## LiCuO in I4/mmm, #139, 300 K
DFT (r2SCAN) results
lattice thermal conductivity along the a axis: 8.3 W/m-K
phonon thermal conductivity along b: 8.3 W/m-K
κ_L along c: 6.7 W/m-K

## Sc3MoO6 in R-3, at 300 K
r2SCAN+U results
lattice thermal conductivity along the a axis: 12 W/m-K
phonon thermal conductivity along b: 12 W/m-K
κ_L along c: 13 W/m-K

## SrLaAsSe in R3m, #160, 300 K
r2SCAN+rVV10 results
lattice thermal conductivity along the a axis: 9.9 W/m-K
phonon thermal conductivity along b: 9.9 W/m-K
κ_L along c: 7.2 W/m-K

## ordered ZnGe₀.₅Si₀.₅As₂ in I4̄, #82, 600 K
DFT (r2SCAN) results
lattice thermal conductivity along the a axis: 8.8 W/m-K
phonon thermal conductivity along b: 8.8 W/m-K
κ_L along c: 8.7 W/m-K

## Rb₂LiLa(BO₃)₂ in P2₁/c, #14, 300 K
DFT (r2SCAN) results
phononic part of the thermal conductivity: 0.97 W/m-K
lattice contribution to thermal conductivity in the isotopically pure limit: 0.98 W/m-K
lattice thermal conductivity at a grain size of 100 nm: 0.87 W/m-K
phononic thermal diffusivity: 0.50 mm²/s
constant-volume heat capacity: 1.94 MJ/(m³ K)

## BaSr₂As₄ in Fdd2, #43, 600 K
r2SCAN+rVV10 results
phononic part of the thermal conductivity: 0.75 W/m-K
lattice contribution to thermal conductivity in the isotopically pure limit: 0.75 W/m-K
lattice thermal conductivity at a grain size of 100 nm: 0.64 W/m-K
phononic thermal diffusivity: 0.55 mm²/s
constant-volume heat capacity: 1.38 MJ/(m³ K)
anharmonic phonon line width in % of frequency (heat-capacity-weighted average): 4.6

## Gd₂SiO₄Te in Pbcm, #57, 300 K
DFT (r2SCAN) results
phononic part of the thermal conductivity: 2.5 W/m-K
lattice contribution to thermal conductivity in the isotopically pure limit: 2.6 W/m-K
lattice thermal conductivity at a grain size of 100 nm: 2.1 W/m-K
phononic thermal diffusivity: 1.2 mm²/s
constant-volume heat capacity: 2.10 MJ/(m³ K)
anharmonic phonon line width in % of frequency (heat-capacity-weighted average): 1.8

## Sn3O4 in P42/mbc, at 600 K
DFT (r2SCAN) results
lattice thermal conductivity along the a axis: 2.6 W/m-K
phonon thermal conductivity along b: 2.6 W/m-K
κ_L along c: 4.8 W/m-K

## Nd₂TeS₂ in P3̄m1, #164, 300 K
r2SCAN+rVV10 results
phononic part of the thermal conductivity: 4.0 W/m-K
lattice contribution to thermal conductivity in the isotopically pure limit: 4.1 W/m-K
lattice thermal conductivity at a grain size of 100 nm: 2.8 W/m-K
phononic thermal diffusivity: 3.0 mm²/s
constant-volume heat capacity: 1.36 MJ/(m³ K)
anharmonic phonon line width in % of frequency (heat-capacity-weighted average): 1.4

## Ca3GaAs3 in Pnma, at 300 K
DFT (r2SCAN) results
lattice thermal conductivity along the a axis: 1.5 W/m-K
phonon thermal conductivity along b: 3.1 W/m-K
κ_L along c: 1.3 W/m-K

## BaCdAsF in P4/nmm, #129, 300 K
DFT (r2SCAN) results
lattice thermal conductivity along the a axis: 3.6 W/m-K
phonon thermal conductivity along b: 3.6 W/m-K
κ_L along c: 2.2 W/m-K

## BaNd₂Sc₂O₇ in P4₂/mnm, #136, 600 K
DFT (r2SCAN) results
phononic part of the thermal conductivity: 2.3 W/m-K
lattice contribution to thermal conductivity in the isotopically pure limit: 2.3 W/m-K
lattice thermal conductivity at a grain size of 100 nm: 2.0 W/m-K
phononic thermal diffusivity: 0.85 mm²/s
constant-volume heat capacity: 2.75 MJ/(m³ K)
anharmonic phonon line width in % of frequency (heat-capacity-weighted average): 5.9

## spinel Mg₂GeO₄, 600 K
DFT (r2SCAN) results
phononic part of the thermal conductivity: 15 W/m-K
lattice contribution to thermal conductivity in the isotopically pure limit: 15 W/m-K
lattice thermal conductivity at a grain size of 100 nm: 9.9 W/m-K
phononic thermal diffusivity: 4.0 mm²/s
constant-volume heat capacity: 3.75 MJ/(m³ K)
anharmonic phonon line width in % of frequency (heat-capacity-weighted average): 1.9

## ε-InSe, 600 K
r2SCAN+rVV10 results
phononic part of the thermal conductivity: 3.5 W/m-K
lattice contribution to thermal conductivity in the isotopically pure limit: 3.5 W/m-K
lattice thermal conductivity at a grain size of 100 nm: 2.3 W/m-K
phononic thermal diffusivity: 2.5 mm²/s
constant-volume heat capacity: 1.39 MJ/(m³ K)
anharmonic phonon line width in % of frequency (heat-capacity-weighted average): 2.3

## Sr₂Hf₃O₈ in C2/m, #12, 600 K
DFT (r2SCAN) results
lattice thermal conductivity along the a axis: 2.7 W/m-K
phonon thermal conductivity along b: 3.7 W/m-K
κ_L along c: 4.2 W/m-K

## CaZnO₂ in Pnma, #62, 300 K
DFT (r2SCAN) results
phononic part of the thermal conductivity: 3.6 W/m-K
lattice contribution to thermal conductivity in the isotopically pure limit: 3.6 W/m-K
lattice thermal conductivity at a grain size of 100 nm: 3.1 W/m-K
phononic thermal diffusivity: 1.2 mm²/s
constant-volume heat capacity: 2.90 MJ/(m³ K)
anharmonic phonon line width in % of frequency (heat-capacity-weighted average): 3.9

## Na2SrMg(PO4)2 in C2/c, at 300 K
DFT (r2SCAN) results
lattice thermal conductivity along the a axis: 2.0 W/m-K
phonon thermal conductivity along b: 2.1 W/m-K
κ_L along c: 1.6 W/m-K

## LuInO₃ in P6₃cm, #185, 600 K
DFT (r2SCAN) results
phononic part of the thermal conductivity: 4.6 W/m-K
lattice contribution to thermal conductivity in the isotopically pure limit: 4.6 W/m-K
lattice thermal conductivity at a grain size of 100 nm: 3.1 W/m-K
phononic thermal diffusivity: 1.6 mm²/s
constant-volume heat capacity: 2.88 MJ/(m³ K)
anharmonic phonon line width in % of frequency (heat-capacity-weighted average): 4.6

## Mg₂NiO₃ in Immm, #71, 300 K
r2SCAN+U results
phononic part of the thermal conductivity: 32 W/m-K
lattice contribution to thermal conductivity in the isotopically pure limit: 34 W/m-K
lattice thermal conductivity at a grain size of 100 nm: 15 W/m-K
phononic thermal diffusivity: 9.5 mm²/s
constant-volume heat capacity: 3.41 MJ/(m³ K)
anharmonic phonon line width in % of frequency (heat-capacity-weighted average): 0.92

## ZnMn3F8 in C222, at 300 K
r2SCAN+U results
lattice thermal conductivity along the a axis: 3.0 W/m-K
phonon thermal conductivity along b: 3.3 W/m-K
κ_L along c: 2.8 W/m-K

## Sr₂InGaO₅ in Cmc2₁, #36, 300 K
DFT (r2SCAN) results
phononic part of the thermal conductivity: 4.8 W/m-K
lattice contribution to thermal conductivity in the isotopically pure limit: 4.9 W/m-K
lattice thermal conductivity at a grain size of 100 nm: 3.5 W/m-K
phononic thermal diffusivity: 1.9 mm²/s
constant-volume heat capacity: 2.50 MJ/(m³ K)
anharmonic phonon line width in % of frequency (heat-capacity-weighted average): 2.1

## AlB2-type ZrB2 in P6/mmm, at 600 K
DFT (r2SCAN) results
remark: metallic, and in good metals electrons carry most of the heat; by r2SCAN, their part is 140 W/(m K) at 300 K; the lattice part leaves out scattering by electrons, so may be too high
phononic part of the thermal conductivity: 38 W/m-K
lattice contribution to thermal conductivity in the isotopically pure limit: 47 W/m-K
lattice thermal conductivity at a grain size of 100 nm: 22 W/m-K
phononic thermal diffusivity: 11 mm²/s
constant-volume heat capacity: 3.55 MJ/(m³ K)
anharmonic phonon line width in % of frequency (heat-capacity-weighted average): 0.84

## TiO₂(B) in C2/m, #12, 600 K
DFT (r2SCAN) results
phononic part of the thermal conductivity: 4.5 W/m-K
lattice contribution to thermal conductivity in the isotopically pure limit: 4.5 W/m-K
lattice thermal conductivity at a grain size of 100 nm: 3.6 W/m-K
phononic thermal diffusivity: 1.4 mm²/s
constant-volume heat capacity: 3.18 MJ/(m³ K)
anharmonic phonon line width in % of frequency (heat-capacity-weighted average): 6.7

## ScSbSe₃ in R3m, #160, 600 K
r2SCAN+rVV10 results
phononic part of the thermal conductivity: 1.6 W/m-K
lattice contribution to thermal conductivity in the isotopically pure limit: 1.6 W/m-K
lattice thermal conductivity at a grain size of 100 nm: 1.2 W/m-K
phononic thermal diffusivity: 0.97 mm²/s
constant-volume heat capacity: 1.61 MJ/(m³ K)
anharmonic phonon line width in % of frequency (heat-capacity-weighted average): 5.9

## TmCuW₂O₈ in P2/c, #13, 300 K
DFT (r2SCAN) results
phononic part of the thermal conductivity: 1.7 W/m-K
lattice contribution to thermal conductivity in the isotopically pure limit: 1.7 W/m-K
lattice thermal conductivity at a grain size of 100 nm: 1.5 W/m-K
phononic thermal diffusivity: 0.65 mm²/s
constant-volume heat capacity: 2.64 MJ/(m³ K)
anharmonic phonon line width in % of frequency (heat-capacity-weighted average): 4.0

## CsFe₃(SeO₃)₂F₆ in P3̄m1, #164, 300 K
r2SCAN+U results
lattice thermal conductivity along the a axis: 3.0 W/m-K
phonon thermal conductivity along b: 3.0 W/m-K
κ_L along c: 0.51 W/m-K

## Na₅AuO₄ in C2/m, #12, 300 K
DFT (r2SCAN) results
lattice thermal conductivity along the a axis: 7.1 W/m-K
phonon thermal conductivity along b: 6.0 W/m-K
κ_L along c: 7.3 W/m-K

## BaY₂O₄ in Cmcm, #63, 300 K
DFT (r2SCAN) results
lattice thermal conductivity along the a axis: 9.5 W/m-K
phonon thermal conductivity along b: 5.5 W/m-K
κ_L along c: 6.3 W/m-K
observed: BaY2O4 (Pnma): thermal conductivity 3.9 W/(m K) (polycrystal, 88% dense, 298 K, laser flash with Neumann-Kopp heat capacity); BaY2O4 (orthorhombic, Pnma): thermal conductivity 3.1 W/(m K) (298 K)

## rhombohedral BN, 600 K
r2SCAN+rVV10 results
lattice thermal conductivity along the a axis: 180 W/m-K
phonon thermal conductivity along b: 180 W/m-K
κ_L along c: 4.8 W/m-K

## BaGdCuTe₃ in Cmcm, #63, 300 K
r2SCAN+rVV10 results
lattice thermal conductivity along the a axis: 2.4 W/m-K
phonon thermal conductivity along b: 0.94 W/m-K
κ_L along c: 1.3 W/m-K

## ScP₂S₆ in R3, #146, 300 K
r2SCAN+rVV10 results
remark: metallic, and in good metals electrons carry most of the heat; the lattice part leaves out scattering by electrons, so may be too high
lattice thermal conductivity along the a axis: 3.9 W/m-K
phonon thermal conductivity along b: 3.9 W/m-K
κ_L along c: 1.3 W/m-K

## InAsO4 in Pnma, at 600 K
DFT (r2SCAN) results
lattice thermal conductivity along the a axis: 2.5 W/m-K
phonon thermal conductivity along b: 2.6 W/m-K
κ_L along c: 2.3 W/m-K